crystal; space group; system; theory; remark; result; experiment
Ca2MgP2; Cmc21; -; HSE06 hybrid DFT; -; magnetic moment 0.00 μ_B/atom; -
rock-salt lanthanum antimonide; Fm-3m; -1% biaxial strain in the (001) plane; DFT-LDA; -; atomic volume 32.4 A^3/atom; unstrained LaSb (Fm-3m): volume 34.17 Å³/atom (diffraction)
Li3Ru2F12; Cmm2; -; r²SCAN+rVV10; -; formation energy per atom -2.46 eV per atom; -
AlBP2; P3m1; -; PET-OMAD-S (machine-learned potential); without LO-TO splitting; highest optical phonon frequency at Γ 681 cm-1; -
V4ReAs4; I4/m; -; r2SCAN meta-GGA; -; "ρ 8.18 g/cm3; E_hull (compound itself excluded from the hull) 47 meV per atom; atomization energy per atom 4.73 eV per atom; total density of states (TDOS) at E_F 0.58 per eV per atom"; -
potassium triborate; C2/c; -; r2SCAN meta-GGA; -; formation energy per atom -2.56 eV per atom; K2B6O10 (phase not stated): formation enthalpy -1107.4 kcal/mol (polycrystal, 298 K, solution calorimetry)
Pb3IBrF4; I4mm; -; DD-r²SCANH with spin-orbit coupling; -; calculated bandgap 3.60 eV; -
samarium pyrogermanate; P2_1/c; temperature: 300; r2SCAN meta-GGA; -; "four-phonon scattering fraction for heat-carrying modes at 300 K from the Boltzmann transport equation with r2SCAN 5 %; r2SCAN BTE mean free path Λ_50 at 50% thermal conductivity accumulation at 300 K 16.2 nm"; -
PtCuAl4; P4/mmm; -; linear response in PBEsol; -; total EPC strength 0.33; -
Zr2VCN2; P3m1; -; r2SCAN meta-GGA; -; "ρ 6.769 g/cm3; mean nearest-neighbour distance 2.198 angstrom; lattice parameter along the a axis 3.193 angstrom; c 7.596 angstrom; average distance from the Zr site to its 6 nearest neighbors 2.271 angstrom"; -
Fe3TeO6; R3; -; r2SCAN meta-GGA; -; formation energy per atom -1.33 eV per atom; -
CaYSe4; P4mm; -; r2SCAN meta-GGA; -; "transport spin polarization (negative if minority spins dominate) 0.0 %; smallest principal value of the plasma frequency tensor 1.41 eV; largest principal plasma frequency 5.82 eV; resistivity–mean free path product 20.0 10⁻¹⁶ Ω m²; ρ × λ (best axis) 14.7 10⁻¹⁶ Ω m²; ρλ along the worst axis 75.6 10⁻¹⁶ Ω m²"; -